First-principles data

When CaZn₂In (space group Fm-3m) is calculated with DFT-r2SCAN, the volume is 20.2 Å³ per atom. When Li₂AgF₆ (space group P4₂/mnm) is calculated with DFT-r2SCAN, the volume is 11.2 Å³ per atom. We ran r2SCAN+U on Li₂HgPuCl₈ (space group P2/m) and found that its volume is 25.2 Å³ per atom. We ran DFT-HSE06 on Pt2Mo-type VNi2 (space group Immm) and found that its volume is 11.0 Å³ per atom. In experiments on it, the volume is 11.57 Å³/atom (diffraction). When YCu₂Si (space group P6₃/mmc) is calculated with DFT-PBEsol, the volume is 16.1 Å³ per atom. We ran BEEF-vdW on Ti₇AlN₂ (space group Fm-3m) and found that its volume is 14.3 Å³ per atom. We ran DFT-r2SCAN on BeCu2GeS4 (space group I-4) and found that its volume is 17.1 Å³ per atom. We ran CHGNet 0.3.0 (machine-learned potential) on B2Al4P5As (space group P3m1) (+1.5% biaxial strain in the (0001) plane) and found that its volume is 17.9 Å³ per atom. When SrBaF₄ (space group R-3m) is calculated with PBEsol+D3, the volume is 17.5 Å³ per atom. When orthorhombic HoCrO₃ is calculated with DFT-r2SCAN, the volume is 10.8 Å³ per atom. When IrCu₇ (space group P4/mmm) is calculated with PET-OMAD-S (machine-learned potential), the volume is 11.7 Å³ per atom. We ran DFT-r2SCAN on BaRhSn₅ (space group P4/mmm) and found that its volume is 26.2 Å³ per atom. We ran r2SCAN+U+rVV10 on MnThI6 (space group P-31m) and found that its volume is 42.2 Å³ per atom. When La₆AuGa (space group I4/mmm) is calculated with DFT-r2SCAN, the volume is 30.9 Å³ per atom. We ran DFT-r2SCAN on Ti₆Ge₂Sb (space group P-62m) and found that its volume is 17.2 Å³ per atom. When Y3In (space group Immm) is calculated with DFT-r2SCAN, the volume is 29.9 Å³ per atom.